{"formula": "GeH3SCl3", "sg": "#8", "xc": "r²SCAN+rVV10 shifted to the HSE06 gap", "static refractive index n(0)": 2.02, "ε∞": 4.06, "refractive index at a wavelength of 589 nm": 2.14, "optical anisotropy Δn in the long-wavelength limit": 0.055, "refractive-index anisotropy at 589 nm": 0.072, "direct absorption onset at α = 1 μm⁻¹ [eV]": 2.76}
{"formula": "Mg5(BO3)3F", "sg": "#62", "xc": "r²SCAN shifted to the HSE06 gap", "static refractive index n(0)": 1.61, "ε∞": 2.59, "refractive index at a wavelength of 589 nm": 1.62, "optical anisotropy Δn in the long-wavelength limit": 0.025, "refractive-index anisotropy at 589 nm": 0.025, "constringence": 83}
{"formula": "Cs2WSe4", "sg": "#62", "xc": "r²SCAN+rVV10 shifted to the HSE06 gap", "static refractive index n(0)": 2.32, "ε∞": 5.40, "refractive index at a wavelength of 589 nm": 2.67, "optical anisotropy Δn in the long-wavelength limit": 0.028, "refractive-index anisotropy at 589 nm": 0.082, "direct absorption onset at α = 1 μm⁻¹ [eV]": 2.39}
{"formula": "Mg2VNi3Bi3", "sg": "#9", "xc": "r²SCAN shifted to the HSE06 gap", "static refractive index n(0)": 7.00, "ε∞": 49.0, "refractive index at a wavelength of 589 nm": 3.28, "optical anisotropy Δn in the long-wavelength limit": 0.070, "refractive-index anisotropy at 589 nm": 0.348, "direct absorption onset at α = 1 μm⁻¹ [eV]": 0.30}
{"formula": "BaCuScS3", "sg": "#63", "xc": "r²SCAN shifted to the HSE06 gap", "static refractive index n(0)": 2.54, "ε∞": 6.47, "refractive index at a wavelength of 589 nm": 2.77, "optical anisotropy Δn in the long-wavelength limit": 0.141, "refractive-index anisotropy at 589 nm": 0.192, "direct absorption onset at α = 1 μm⁻¹ [eV]": 2.46}
{"formula": "LiGa2NbO6", "sg": "#15", "xc": "r²SCAN shifted to the HSE06 gap", "static refractive index n(0)": 1.96, "ε∞": 3.84, "refractive index at a wavelength of 589 nm": 2.00, "optical anisotropy Δn in the long-wavelength limit": 0.137, "refractive-index anisotropy at 589 nm": 0.152, "constringence": 32}
{"formula": "Ba4BiAsO", "sg": "#63", "xc": "r²SCAN shifted to the HSE06 gap + SOC", "static refractive index n(0)": 2.92, "ε∞": 8.54, "refractive index at a wavelength of 589 nm": 3.36, "optical anisotropy Δn in the long-wavelength limit": 0.106, "refractive-index anisotropy at 589 nm": 0.355, "direct absorption onset at α = 1 μm⁻¹ [eV]": 0.93}
{"formula": "CsRbHCl", "sg": "R3m", "xc": "r²SCAN+rVV10 shifted to the HSE06 gap", "static refractive index n(0)": 1.60, "ε∞": 2.57, "refractive index at a wavelength of 589 nm": 1.63, "optical anisotropy Δn in the long-wavelength limit": 0.004, "refractive-index anisotropy at 589 nm": 0.005, "constringence": 28}
{"formula": "Ca3LaSb3", "sg": "#198", "xc": "r²SCAN+rVV10 shifted to the HSE06 gap", "static refractive index n(0)": 3.44, "ε∞": 11.8, "refractive index at a wavelength of 589 nm": 4.41, "direct absorption onset at α = 1 μm⁻¹ [eV]": 1.30, "computed E_onset − Eg [eV]": 0.08, "direct absorption onset at α = 10 μm⁻¹ [eV]": 1.74}
{"formula": "C2H5BrN6PbS", "sg": "#14", "xc": "r²SCAN+rVV10 shifted to the HSE06 gap", "static refractive index n(0)": 1.99, "ε∞": 3.95, "refractive index at a wavelength of 589 nm": 2.06, "optical anisotropy Δn in the long-wavelength limit": 0.087, "refractive-index anisotropy at 589 nm": 0.087, "constringence": 20}
{"formula": "Tl2Mg(CO3)2", "sg": "#148", "xc": "r²SCAN+rVV10 shifted to the HSE06 gap", "static refractive index n(0)": 1.94, "ε∞": 3.76, "refractive index at a wavelength of 589 nm": 2.00, "optical anisotropy Δn in the long-wavelength limit": 0.180, "refractive-index anisotropy at 589 nm": 0.203, "constringence": 21}
{"formula": "PbReO4I", "sg": "Pmn21", "xc": "r²SCAN shifted to the HSE06 gap", "static refractive index n(0)": 2.27, "ε∞": 5.14, "refractive index at a wavelength of 589 nm": 2.39, "optical anisotropy Δn in the long-wavelength limit": 0.152, "refractive-index anisotropy at 589 nm": 0.218, "constringence": 12}
{"formula": "C16H16CoN2O4", "sg": "#2", "xc": "r²SCAN+rVV10 shifted to the HSE06 gap", "static refractive index n(0)": 1.77, "ε∞": 3.14, "refractive index at a wavelength of 589 nm": 1.84, "optical anisotropy Δn in the long-wavelength limit": 0.357, "refractive-index anisotropy at 589 nm": 0.467, "constringence": 11}
{"formula": "Zn2P2Se6", "sg": "#12", "xc": "r²SCAN+rVV10 shifted to the HSE06 gap", "static refractive index n(0)": 2.77, "ε∞": 7.66, "refractive index at a wavelength of 589 nm": 3.01, "optical anisotropy Δn in the long-wavelength limit": 0.487, "refractive-index anisotropy at 589 nm": 0.641, "direct absorption onset at α = 1 μm⁻¹ [eV]": 2.77}
{"formula": "Ba2ZnTeSe5", "sg": "Cmc21", "xc": "r²SCAN+rVV10 shifted to the HSE06 gap", "static refractive index n(0)": 3.17, "ε∞": 10.1, "refractive index at a wavelength of 589 nm": 4.21, "optical anisotropy Δn in the long-wavelength limit": 0.407, "refractive-index anisotropy at 589 nm": 1.622, "direct absorption onset at α = 1 μm⁻¹ [eV]": 1.36}
{"formula": "Rb2BrClF8", "sg": "#71", "xc": "r²SCAN shifted to the HSE06 gap", "static refractive index n(0)": 1.65, "ε∞": 2.72, "refractive index at a wavelength of 589 nm": 1.68, "optical anisotropy Δn in the long-wavelength limit": 0.379, "refractive-index anisotropy at 589 nm": 0.410, "constringence": 34}
{"formula": "SrMg2BiSb", "sg": "#156", "xc": "r²SCAN shifted to the HSE06 gap + SOC", "static refractive index n(0)": 3.14, "ε∞": 9.86, "refractive index at a wavelength of 589 nm": 4.06, "optical anisotropy Δn in the long-wavelength limit": 0.029, "refractive-index anisotropy at 589 nm": 0.138, "direct absorption onset at α = 1 μm⁻¹ [eV]": 1.33}
{"formula": "Rb2UTe2Se", "sg": "#12", "xc": "r²SCAN+rVV10 shifted to the HSE06 gap", "static refractive index n(0)": 2.49, "ε∞": 6.19, "refractive index at a wavelength of 589 nm": 3.95, "optical anisotropy Δn in the long-wavelength limit": 0.672, "refractive-index anisotropy at 589 nm": 4.660, "direct absorption onset at α = 1 μm⁻¹ [eV]": 2.02}
{"formula": "Cs3BiSb2O6", "sg": "#164", "xc": "r²SCAN shifted to the HSE06 gap + SOC", "static refractive index n(0)": 2.12, "ε∞": 4.48, "refractive index at a wavelength of 589 nm": 2.28, "optical anisotropy Δn in the long-wavelength limit": 0.118, "refractive-index anisotropy at 589 nm": 0.164, "direct absorption onset at α = 1 μm⁻¹ [eV]": 1.75}
{"formula": "Tl2BiSbTe4", "sg": "#10", "xc": "r²SCAN+rVV10 shifted to the HSE06 gap", "static refractive index n(0)": 5.12, "ε∞": 26.2, "refractive index at a wavelength of 589 nm": 6.95, "optical anisotropy Δn in the long-wavelength limit": 0.050, "refractive-index anisotropy at 589 nm": 0.261, "direct absorption onset at α = 1 μm⁻¹ [eV]": 0.90}
{"formula": "triclinic perovskite BiNiO3", "xc": "r²SCAN+U shifted to the HSE06 gap", "static refractive index n(0)": 2.64, "ε∞": 6.98, "refractive index at a wavelength of 589 nm": 3.22, "optical anisotropy Δn in the long-wavelength limit": 0.190, "refractive-index anisotropy at 589 nm": 0.461, "direct absorption onset at α = 1 μm⁻¹ [eV]": 1.83}
{"formula": "K3Ba2RuO6", "sg": "#12", "xc": "r²SCAN shifted to the HSE06 gap", "static refractive index n(0)": 2.00, "ε∞": 3.99, "refractive index at a wavelength of 589 nm": 2.09, "optical anisotropy Δn in the long-wavelength limit": 0.079, "refractive-index anisotropy at 589 nm": 0.102, "constringence": 12}
{"formula": "Ag2BiCl5", "sg": "#15", "xc": "r²SCAN shifted to the HSE06 gap + SOC", "static refractive index n(0)": 2.16, "ε∞": 4.65, "refractive index at a wavelength of 589 nm": 2.32, "optical anisotropy Δn in the long-wavelength limit": 0.077, "refractive-index anisotropy at 589 nm": 0.098, "direct absorption onset at α = 1 μm⁻¹ [eV]": 2.61}
{"formula": "Ba4GeAs4", "sg": "P42/nmc", "xc": "r²SCAN+rVV10 shifted to the HSE06 gap", "static refractive index n(0)": 3.02, "ε∞": 9.09, "refractive index at a wavelength of 589 nm": 3.37, "optical anisotropy Δn in the long-wavelength limit": 0.055, "refractive-index anisotropy at 589 nm": 0.278, "direct absorption onset at α = 1 μm⁻¹ [eV]": 1.24}
{"formula": "C16H24N2NiO10S2", "sg": "#2", "xc": "r²SCAN+rVV10 shifted to the HSE06 gap", "static refractive index n(0)": 1.77, "ε∞": 3.12, "refractive index at a wavelength of 589 nm": 1.82, "optical anisotropy Δn in the long-wavelength limit": 0.396, "refractive-index anisotropy at 589 nm": 0.456, "constringence": 19}
{"formula": "KAgBaCl4", "sg": "#11", "xc": "r²SCAN+rVV10 shifted to the HSE06 gap", "static refractive index n(0)": 1.73, "ε∞": 3.00, "refractive index at a wavelength of 589 nm": 1.76, "optical anisotropy Δn in the long-wavelength limit": 0.050, "refractive-index anisotropy at 589 nm": 0.054, "constringence": 40}
{"formula": "ordered Ga0.5Al0.5N", "sg": "#26", "xc": "r²SCAN shifted to the HSE06 gap", "static refractive index n(0)": 2.10, "ε∞": 4.43, "refractive index at a wavelength of 589 nm": 2.15, "optical anisotropy Δn in the long-wavelength limit": 0.031, "refractive-index anisotropy at 589 nm": 0.034, "constringence": 35, "observed": "Ga0.5Al0.5N (alloy, P63mc): electronic permittivity 4.4 (film, in the basal plane, infrared ellipsometry)"}
{"formula": "LiTlZnF4", "sg": "P21/m", "xc": "r²SCAN shifted to the HSE06 gap", "static refractive index n(0)": 1.66, "ε∞": 2.77, "refractive index at a wavelength of 589 nm": 1.69, "optical anisotropy Δn in the long-wavelength limit": 0.026, "refractive-index anisotropy at 589 nm": 0.030, "constringence": 32}
{"formula": "Fr2AgAsBr6", "sg": "#225", "xc": "r²SCAN+rVV10 shifted to the HSE06 gap", "static refractive index n(0)": 2.41, "ε∞": 5.81, "refractive index at a wavelength of 589 nm": 2.80, "direct absorption onset at α = 1 μm⁻¹ [eV]": 2.62, "computed E_onset − Eg [eV]": 1.20, "direct absorption onset at α = 10 μm⁻¹ [eV]": 2.62}
{"formula": "Cs2InVI6", "sg": "#12", "xc": "r²SCAN+U+rVV10 shifted to the HSE06 gap", "static refractive index n(0)": 2.45, "ε∞": 5.98, "refractive index at a wavelength of 589 nm": 3.42, "optical anisotropy Δn in the long-wavelength limit": 0.197, "refractive-index anisotropy at 589 nm": 0.562, "direct absorption onset at α = 1 μm⁻¹ [eV]": 1.12}
{"formula": "SrAlGeH", "sg": "#156", "xc": "r²SCAN shifted to the HSE06 gap", "static refractive index n(0)": 3.33, "ε∞": 11.1, "refractive index at a wavelength of 589 nm": 4.17, "optical anisotropy Δn in the long-wavelength limit": 0.345, "refractive-index anisotropy at 589 nm": 0.561, "direct absorption onset at α = 1 μm⁻¹ [eV]": 1.78}
{"formula": "Cs3Pr2SmTe6", "sg": "#12", "xc": "r²SCAN+rVV10 shifted to the HSE06 gap", "static refractive index n(0)": 2.48, "ε∞": 6.13, "refractive index at a wavelength of 589 nm": 2.81, "optical anisotropy Δn in the long-wavelength limit": 0.132, "refractive-index anisotropy at 589 nm": 0.261, "direct absorption onset at α = 1 μm⁻¹ [eV]": 2.59}